Simulation summary

Formula  Space group  Theory  Result  experimental value
cubic LiI  Fm-3m, #225  PBEsol  crystallographic density Dx 4.324 g/cm^3; avg. NN distance rNN 2.951 Å; a 5.902 Å; average distance from the I site to its 6 nearest neighbors 2.951 Å  density 4.06 g/cm³ (298 K), a = 6 Å (rock salt, X-ray diffraction)
Al(OH)3  P-1  r2SCAN+D4  volume 7.3 Å^3/atom  Al(OH)3 (P21/c): volume 7.39 Å³/atom (diffraction)
trigonal TaSiC2  P3m1, #156  PBEsol  θD from elastic constants 512.7 K  -
La2InBi4  P-4m2  r2SCAN+rVV10  crystallographic density Dx 8.91 g/cm^3; energy above the convex hull of competing phases 9 meV per atom; cohesive energy (E_coh) 3.79 eV atom⁻¹; DOS at the Fermi level 0.26 per eV per atom  -
orthorhombic ScCaB4C2  Immm, #71  r2SCAN  highest Γ-point phonon frequency without LO–TO splitting 1415 1/cm; lowest optical phonon frequency 99 1/cm; RMS phonon frequency 604 1/cm  -
orthorhombic ZnCuMg  Imma, #74  r2SCAN  calculated band gap 0.00 eV  -
hcp Sc  P63/mmc, #194  PBEsol  stiffness matrix element C13 29.97 GPa; stiffness matrix element C33 106.2 GPa; stiffness matrix element C44 32.44 GPa; ν_VRH 0.251; longitudinal sound velocity vl (polycrystalline) 5.721 km s⁻¹; transverse sound velocity vt of the polycrystalline aggregate 3.299 km s⁻¹  C13 29.4 GPa (α, close-packed hexagonal, single crystal, 300 K), C33 107 GPa (295 K, measured values compiled by Hearmon), C44 27.7 GPa (295 K, measured values compiled by Hearmon), Poisson's ratio 0.279 (polycrystal, 295 K), longitudinal speed of sound 5.57 km/s (polycrystal, transducer transit time), transverse speed of sound 3.07 km/s
orthorhombic CoMo3B3  Cmcm, #63  r2SCAN  crystallographic density Dx 8.84 g/cm^3; cohesive energy (E_coh) 6.23 eV atom⁻¹; DOS at the Fermi level 0.458 per eV per atom  -